DFT results

r2SCAN+SOC gives Au2Sn in Cmc2_1, #36 a mean density of states in a window of roughly ±0.2 eV centred on E_F of 0.349 states/eV per atom.
HSE predicts that Pt5Al3 in Cmmm has a mean density of states in a window of roughly ±0.2 eV centred on E_F of 0.249 states/eV per atom.
MS2 predicts that RhAlCu6 in P4/mmm, #123 (remark: doubtful) has a mean density of states in a window of roughly ±0.2 eV centred on E_F of 0.275 states/eV per atom.
HSE gives W2Ti in Cmmm, #65 a mean density of states in a window of roughly ±0.2 eV centred on E_F of 0.899 states/eV per atom.
BEEF-vdW gives Zr2CoRh in Cmmm, #65 a mean density of states in a window of roughly ±0.2 eV centred on E_F of 1.038 states/eV per atom.
WC gives Au3Cu in Pm-3m (-2% biaxial strain in the (110) plane) (remark: doubtful: the k-mesh, or the interpolation on it, may be too coarse) a mean density of states in a window of roughly ±0.2 eV centred on E_F of 0.295 states/eV per atom and a ⟨v_F⟩ of 8.566 10⁵ m/s.
TM predicts that Pd2In3 in P-3m1, #164 (uniaxial [0001] strain of -2.4%) has a mean density of states in a window of roughly ±0.2 eV centred on E_F of 0.297 states/eV per atom, an E_strained − E_unstrained of 5.896 meV per atom and a longitudinal stress in uniaxial tension (+) or compression (−) of -3.481 GPa.
DFT-LDA predicts that LaCoPtSi2 in P4/nmm, #129 (AFM, alternating (100) planes) has a mean density of states in a window of roughly ±0.2 eV centred on E_F of 0.615 states/eV per atom, a spin polarisation in the vicinity of the Fermi level of 10.89 %, a maximum local spin moment of 0.416 Bohr magnetons and a total energy with respect to the ferromagnetically initialised solution of 0.00 meV per Co atom.
r²SCAN predicts that ZrV2C in Cmcm, #63 (-1.2% isotropic strain within the (010) plane) has a mean density of states in a window of roughly ±0.2 eV centred on E_F of 0.681 states/eV per atom, an E_strained − E_unstrained of 4.927 meV per atom and an average of the two in-plane principal stresses (tension taken as positive) of -5.167 GPa.
In experiments on unstrained MnAlGe (P4/nmm), the ordered moment is 1.4 μB (powder, for Mn, neutron diffraction). PBEsol+SOC gives Cu2Sb-type manganese aluminum germanide (-2% isotropic strain within the (110) plane) a mean density of states in a window of roughly ±0.2 eV centred on E_F of 0.521 states/eV per atom, a maximum local spin moment of 2.001 Bohr magnetons and a maximum absolute site-resolved orbital moment m_orb of 0.022 Bohr magnetons.
r²SCAN gives FePtNi4 in Cmmm (+4.5% biaxial strain in the (100) plane, other dimensions held) a mean density of states in a window of roughly ±0.2 eV centred on E_F of 0.783 states/eV per atom, a spin polarisation in the vicinity of the Fermi level of -59.99 %, a maximum local spin moment of 3.344 Bohr magnetons and an average of the two in-plane principal stresses (tension taken as positive) of 16.28 GPa.
GGA-PBEsol predicts that IrAl5 in Pmmm, #47 (+2.4% equibiaxial strain in (010), other strain components zero) has a mean density of states in a window of roughly ±0.2 eV centred on E_F of 0.370 states/eV per atom, an E_strained − E_unstrained of 14.39 meV per atom and an average of the two in-plane principal stresses (tension taken as positive) of 6.011 GPa.